r2SCAN meta-GGA run on B4TeO8 [C2/c] finished: CV,m at 50 K = 14 J/(mol K), CV,m at 100 K = 44 J/(mol K), CV,m at 200 K = 110 J/(mol K), CV,m at 298 K = 168 J/(mol K), CV,m at 600 K = 261 J/(mol K), CV,m at 1000 K = 298 J/(mol K)
r2SCAN meta-GGA run on Au₂Pb intermetallic finished: volume change on formation from the elements = -2.11 %, formation energy (E_form) = -17.88 kJ/mol, energy relative to competing phases = -6.0 kJ/mol, tensile modulus = 58.3 GPa, B0 = 93 GPa, modulus of elasticity in shear = 21 GPa
r²SCAN+rVV10 run on InAgSiSe₄ [#82] finished: CV,m at 50 K = 67.2 J/(mol K), CV,m at 100 K = 115.5 J/(mol K), CV,m at 200 K = 150.5 J/(mol K), CV,m at 298 K = 162.4 J/(mol K), CV,m at 600 K = 171.5 J/(mol K), CV,m at 1000 K = 173.6 J/(mol K)
PBEsol+DMFT run on CoTa₄Nb₅ [#123] finished: γel = 30.26 mJ/(mol K²)
r2SCAN meta-GGA run on NiMnSc [#74] finished: formation energy relative to the convex hull = 0.0 meV/atom, cohesion energy = 4.32 eV/atom, density of states at the Fermi level = 0.57 per eV per atom, bare linear specific-heat coefficient γb = 3.99 mJ/(mol K²), density = 5.85 g cm⁻³
r2SCAN meta-GGA run on Mg₂Sc₆CO [#225] finished: formation energy relative to the convex hull = 0.0 meV/atom, cohesion energy = 4.69 eV/atom, density of states at the Fermi level = 0.77 per eV per atom, bare linear specific-heat coefficient γb = 18.2 mJ/(mol K²), density = 3.05 g cm⁻³
PBEsol+DMFT run on titanium ditelluride (TiTe₂) [#186] finished: γel = 4.818 mJ/(mol K²)
r2SCAN meta-GGA run on ScIr2Al [Fm-3m] finished: formation energy relative to the convex hull = 0.0 meV/atom, cohesion energy = 6.56 eV/atom, density of states at the Fermi level = 0.06 per eV per atom, bare linear specific-heat coefficient γb = 0.52 mJ/(mol K²), density = 12.72 g cm⁻³, ΔEf with SOC = -1.070 eV/atom
r2SCAN meta-GGA run on PdScGe [#189] finished: phonon contribution to the entropy (T = 50 K) = 10.2 J/(mol K), phonon contribution to the entropy (T = 100 K) = 34.2 J/(mol K), phonon contribution to the entropy (T = 200 K) = 74.7 J/(mol K), phonon contribution to the entropy (T = 298 K) = 102.0 J/(mol K), phonon contribution to the entropy (T = 600 K) = 153.0 J/(mol K), phonon contribution to the entropy (T = 1000 K) = 190.8 J/(mol K)
r²SCAN+rVV10 run on melt-quenched amorphous Si₁₉C₄₂H₃₉ (1.984 g/cm3) (remark: a learned potential made the glass) finished: phonon entropy at 300 K = 0.864 k_B per atom, zero-point energy per atom = 191 meV/atom
r2SCAN meta-GGA run on VNi6Al3 [P21/m] finished: formation energy relative to the convex hull = 52 meV/atom, cohesion energy = 4.78 eV/atom, density of states at the Fermi level = 0.57 per eV per atom, bare linear specific-heat coefficient γb = 13.4 mJ/(mol K²), density = 7.01 g cm⁻³
r²SCAN+rVV10 run on Tl₂BaSb [#99] finished: formation energy relative to the convex hull = 0.0 meV/atom, cohesion energy = 3.05 eV/atom, density of states at the Fermi level = 0.25 per eV per atom, bare linear specific-heat coefficient γb = 2.40 mJ/(mol K²), density = 8.11 g cm⁻³, ΔEf with SOC = -0.621 eV/atom
r2SCAN meta-GGA run on alpha-magnesium sulfate (MgSO4), P = 5 GPa finished: lowest zone-center optical phonon frequency (negative if imaginary) = 168.4 cm⁻¹, average linear thermal expansion coefficient at 300 K = 8.745 ppm/K, Grüneisen constant γ at 300 K = 1.036, isobaric heat capacity Cp at T = 300 K = 92.82 J/(mol K), standard entropy at 298.15 K = 79.62 J/(mol K); vs measured: MgSO4 (Cmcm) at ambient pressure: linear thermal expansion coefficient 12.5 10⁻⁶/K (300 K, neutron powder diffraction); MgSO4 (orthorhombic) at ambient pressure: standard entropy 91.6 J/(mol K) (298 K); MgSO4 (phase not stated) at ambient pressure: heat capacity 96.5 J/(mol K) (298 K)
r2SCAN meta-GGA run on NiTaTi [#69] finished: formation energy relative to the convex hull = 7 meV/atom, cohesion energy = 6.03 eV/atom, density of states at the Fermi level = 1.00 per eV per atom, bare linear specific-heat coefficient γb = 7.08 mJ/(mol K²), density = 10.59 g cm⁻³, ΔEf with SOC = -0.266 eV/atom
r2SCAN meta-GGA run on Ru₄NiP₃ [#186] finished: formation energy relative to the convex hull = 12 meV/atom, cohesion energy = 5.56 eV/atom, density of states at the Fermi level = 0.42 per eV per atom, bare linear specific-heat coefficient γb = 7.84 mJ/(mol K²), density = 8.66 g cm⁻³
r2SCAN meta-GGA run on Pd₂Sr₂Ge [#15] finished: formation energy relative to the convex hull = 45 meV/atom, cohesion energy = 3.85 eV/atom, density of states at the Fermi level = 0.59 per eV per atom, bare linear specific-heat coefficient γb = 6.90 mJ/(mol K²), density = 6.43 g cm⁻³
r²SCAN+rVV10 run on PtCs₂O₂ [#139] finished: CV,m at 50 K = 63.0 J/(mol K), CV,m at 100 K = 88.5 J/(mol K), CV,m at 200 K = 104.0 J/(mol K), CV,m at 298 K = 111.5 J/(mol K), CV,m at 600 K = 120.0 J/(mol K), CV,m at 1000 K = 123.0 J/(mol K)
r2SCAN meta-GGA run on Sn₄In [#65] finished: formation energy relative to the convex hull = 108 meV/atom, cohesion energy = 2.98 eV/atom, density of states at the Fermi level = 0.48 per eV per atom, bare linear specific-heat coefficient γb = 5.60 mJ/(mol K²), density = 7.15 g cm⁻³, ΔEf with SOC = 0.109 eV/atom
r2SCAN meta-GGA run on USc₂Li₃S₆ [#12] finished: formation energy relative to the convex hull = 33 meV/atom, cohesion energy = 4.91 eV/atom, density of states at the Fermi level = 0.08 per eV per atom, bare linear specific-heat coefficient γb = 2.2 mJ/(mol K²), density = 3.90 g cm⁻³, ΔEf with SOC = -1.904 eV/atom
DFT (PBEsol) run on scheelite-type BaMoO4 [I41/a] finished: average linear thermal expansion coefficient at 300 K = 12.29 ppm/K, Grüneisen constant γ at 300 K = 1.180, isobaric heat capacity Cp at T = 300 K = 118.20 J/(mol K), standard entropy at 298.15 K = 151.14 J/(mol K); vs measured: linear thermal expansion coefficient 8.53 10⁻⁶/K (powder, 298 to 1273 K, high-temperature X-ray diffraction), heat capacity 114.7 J/(mol K) (298 K), standard entropy 142 J/(mol K) (precipitated)
PET-MAD, harmonic, on a structure that the potential relaxed and DFT didn't run on Mo₃SnSiN₅ [#2] finished: upper-to-lower edge frequency ratio of the lowest phonon band gap (machine-learning potential, 1 if no gap) = 1.04, vibrational zero-point energy calculated with a machine learning force field = 76.6 meV/atom, S_vib (298 K, MLIP) = 177 J/(mol K)
r2SCAN meta-GGA run on HfMnC [P-62m] finished: formation energy relative to the convex hull = 470 meV/atom, cohesion energy = 5.99 eV/atom, density of states at the Fermi level = 0.33 per eV per atom, bare linear specific-heat coefficient γb = 2.37 mJ/(mol K²), density = 12.24 g cm⁻³, ΔEf with SOC = -0.257 eV/atom
r2SCAN meta-GGA run on Mn₃Ta₂Ge [#194] finished: formation energy relative to the convex hull = 0.0 meV/atom, cohesion energy = 5.14 eV/atom, density of states at the Fermi level = 0.75 per eV per atom, bare linear specific-heat coefficient γb = 10.68 mJ/(mol K²), density = 11.9 g cm⁻³, ΔEf with SOC = -0.226 eV/atom
r²SCAN, harmonic, at constant volume run on tetragonal strontium magnesium tungstate (Sr2MgWO6) finished: r2SCAN harmonic phonon heat capacity at 298 K = 195 J/(mol K)
r2SCAN meta-GGA run on Pd₇P₃ [#148] finished: formation energy relative to the convex hull = 5 meV/atom, cohesion energy = 4.39 eV/atom, density of states at the Fermi level = 0.35 per eV per atom, bare linear specific-heat coefficient γb = 8.2 mJ/(mol K²), density = 9.42 g cm⁻³; vs measured: Pd7P3 (rhombohedral, R3): density 9.53 g/cm³ (X-ray density, X-ray diffraction)
r2SCAN meta-GGA run on BiCa₃O₃Cl₃ [#62] finished: phonon contribution to the entropy (T = 50 K) = 35 J/(mol K), phonon contribution to the entropy (T = 100 K) = 100 J/(mol K), phonon contribution to the entropy (T = 200 K) = 212 J/(mol K), phonon contribution to the entropy (T = 298 K) = 295 J/(mol K), phonon contribution to the entropy (T = 600 K) = 457 J/(mol K), phonon contribution to the entropy (T = 1000 K) = 582 J/(mol K)
PBEsol+DMFT run on SnTiS₃Se [#6], P = 2 GPa finished: γel = 2.916 mJ/(mol K²)
r2SCAN meta-GGA run on In₂Ti₆C [#225] finished: formation energy relative to the convex hull = 30 meV/atom, cohesion energy = 4.92 eV/atom, density of states at the Fermi level = 0.81 per eV per atom, bare linear specific-heat coefficient γb = 17.10 mJ/(mol K²), density = 5.87 g cm⁻³
r2SCAN meta-GGA run on Ga₃AuMg [#11] finished: formation energy relative to the convex hull = 56 meV/atom, cohesion energy = 2.94 eV/atom, density of states at the Fermi level = 0.26 per eV per atom, bare linear specific-heat coefficient γb = 3.05 mJ/(mol K²), density = 7.95 g cm⁻³, ΔEf with SOC = -0.223 eV/atom
DFT (PBEsol) run on Ta3Rh [Pm-3n] finished: lowest zone-center optical phonon frequency (negative if imaginary) = 88.14 cm⁻¹, average linear thermal expansion coefficient at 300 K = 5.555 ppm/K, Grüneisen constant γ at 300 K = 1.673, isobaric heat capacity Cp at T = 300 K = 98.12 J/(mol K), standard entropy at 298.15 K = 146.16 J/(mol K)
PBEsol+DMFT run on VNbHf₂N₄ (010) [#8], 4.7 Å thick layer finished: γel = 16.848 mJ/(mol K²)
PBEsol+DMFT run on CaNi2As2 [I4/mmm] finished: γel = 6.535 mJ/(mol K²); vs measured: Sommerfeld coefficient 9.3 mJ/(mol K²) (from 2 to 10 K, from the heat capacity, on a single crystal)